PbGaGeH (P3m1, No. 156); revPBE; density of states within about 0.2 eV of the Fermi level 0.210 states/eV per atom; mean Fermi velocity 5.690 10⁵ m/s
Cs3Hg6Sn4F23 (C2/m, No. 12); r²SCAN; volume 19 Å³/atom
Ca2Ir3Al (R-3m, No. 166); r²SCAN; calculated band gap 0.0 eV
TiVC2 (P4/mmm, No. 123); GGA-PBE; elastic Debye temperature 948.5 K
half-Heusler lithium zinc nitride, +1.5% isotropic strain within the (111) plane; GGA-PBEsol; lowest optical phonon at the zone centre (negative if imaginary) 316.0 cm⁻¹; mean lattice thermal conductivity at 300 K 12.79 W/(m K); lattice thermal conductivity across the c axis at 300 K 12.51 W/(m K); lattice thermal conductivity along the c axis at 300 K 13.36 W/(m K); mean lattice thermal conductivity at 300 K with a single isotope of each element 14.49 W/(m K)
D022-TiGa3; optB88-vdW; density of states within about 0.2 eV of the Fermi level 0.380 states/eV per atom; mean Fermi velocity 5.398 10⁵ m/s
V7O3 (C2/m); r²SCAN; density 6.08 g/cm³; energy above competing phases 102 meV/atom; cohesive energy 5.41 eV/atom; states at Fermi level 0.47 per eV per atom
LiMnSb (F-43m, No. 216); r²SCAN; density 4.53 g/cm³; cohesive energy 2.91 eV/atom
Y3Al (Pm-3m), wavelength: 633, thickness: 10; GGA-PBEsol; mean absorption of a small sphere in water from 700 to 1350 nm 3.4 μm² per μm³; mean ε2 of the transitions between bands from 800 to 2500 nm 34.7
lithium peroxide (Li2O2) (Cmce, No. 64); r²SCAN; calculated least direct gap 4.16 eV; vs expt.: Li2O2 (P63/mmc): optical gap 3.0 eV (powder, 295 K, UV/Vis diffuse reflectance)
Y2Th6C (I4/mmm, No. 139); r2SCAN+rVV10; net magnetic moment 0.0 μB/atom
NiCu3 (Pmmm, No. 47), -2.4% isotropic strain within the (001) plane; GGA-PBE; calculated band gap 0.0 eV; vs expt.: unstrained Cu0.75Ni0.25 (alloy, Fm-3m): band gap 0 eV (metallic, no gap)
TaFeB (P-62m, No. 189); GGA-PBE; density 12.45 g/cm³; energy above competing phases -38 meV/atom; cohesive energy 7.07 eV/atom; states at Fermi level 0.59 per eV per atom
AuI (F-43m); GGA-PBEsol; bulk modulus 47 GPa; vs expt.: AuI (P42/ncm): bulk modulus 18.1 GPa (295 K, synchrotron powder XRD in a diamond-anvil cell to 3.3 GPa)
CoCuAl (P4mm, No. 99); r²SCAN; volume 12 Å³/atom
rock-salt titanium mononitride; GGA-PBEsol; volume 9 Å³/atom; vs expt.: volume 9.51 Å³/atom (diffraction)
ordered Cs0.5Rb0.5FeTe2 (C2, No. 5); r2SCAN+rVV10; formation energy -0.6 eV/atom
Na3SrPd (Cmcm, No. 63); r2SCAN+rVV10; net magnetic moment 0.0 μB/atom
α-Cs2MoO4 (Pnma); r2SCANh; volume 23 Å³/atom; vs expt.: volume 23.15 Å³/atom (diffraction)
ordered CuIn0.75Ga0.25O2 (P-3m1, No. 164), -0.75% isotropic strain within the (0001) plane; GGA-PBEsol; calculated band gap 0.4 eV
Pt2AgB (P-6m2); r²SCAN; formation energy -0.2 eV/atom
NbRh (Pmma, No. 51); r²SCAN; density 10.39 g/cm³; energy above competing phases 6 meV/atom; cohesive energy 6.38 eV/atom; states at Fermi level 0.83 per eV per atom
ordered InP0.6As0.4 (Cm, No. 8); HSE; calculated smallest direct gap 1.035 eV; vs expt.: InP0.6As0.4 (alloy, F-43m): band gap 0.93 eV (film, 4 K, photoluminescence)
silver hydrosulfide (AgSH) (P41, No. 76); r²SCAN; formation energy -0.1 eV/atom